compound; space group; case; measured; theory; result
RbH3Se2O6; P212121; -; volume 13.84 Å³/atom (diffraction); vdW-DF2; V/N 14.8 Å^3/atom
Li6CrBr8; I4/mmm; -; -; r²SCAN+U; "ab-plane hole mass 4.0 m_e; hole eff. mass (c direction) 1.6 m_e"
TiHf2O5; P21/c; -; -; r²SCAN+U; ΔH_f -3.49 eV/atom
Si1−xGex (x = 0.96875)/ZnS1−xSex (x = 0.625) interface, pseudomorphic on Ge(110); -; -; -; HSE06 with spin–orbit coupling; "valence-band offset (first layer minus the second layer) 1.689 eV; calculated E_g(first layer) 0.724 eV; calculated E_g(second layer) 2.409 eV"
La6Sb2As3Te; C2/m; Mössbauer signal from 121Sb nuclei; -; r²SCAN+rVV10; "isomeric shift of Sb referred to InSb 1.06 mm/s; Sb quadrupole coupling constant -0.28 mm/s; main component V_zz of the EFG tensor at Sb 0.65 ×10²¹ V/m²; Sb-site field-gradient asymmetry parameter 0.22"
L21 SnCo2Sc; -; -; -; r2SCAN; "normalized volume derivative of the magnetic moment, (V/M)(dM/dV) 1.52; bulk modulus (K) 126 GPa"
AlGaPd2Co2Mn2; P-4m2; -; -; r²SCAN with spin–orbit coupling; "orbital moment per Co atom (M ∥ c) 0.041 μ_B; orbital moment μ_L of Co for spins parallel to the a axis 0.041 μ_B"
CuRu6Ta5; Immm; -; -; r2SCAN; "density of states at the Fermi level with spin-orbit coupling 0.54 per eV per atom; atomization energy per atom with SOC 6.89 eV/atom"
AlAgMgSc; F-43m; -; -; r2SCAN; "reflectivity for light of wavelength 450 nm 41 %; reflectivity for light of wavelength 550 nm 46 %; reflectivity for light of wavelength 633 nm 52 %; reflectivity for light of wavelength 650 nm 52 %"
tetragonal NbDyO4; -; -; -; r2SCAN; "average atomic basin volume of dysprosium from Bader analysis 12.7 Å3; average atomic basin volume of niobium from Bader analysis 9.7 Å3; average atomic basin volume of oxygen from Bader analysis 12.9 Å3"
PbRaF6; R-3; -; -; r2SCAN; K_0 38 GPa
BaHfP2O8; C2/m; -1.5% uniaxial strain along [001]; -; r2SCAN; static dielectric constant ε_0 11.8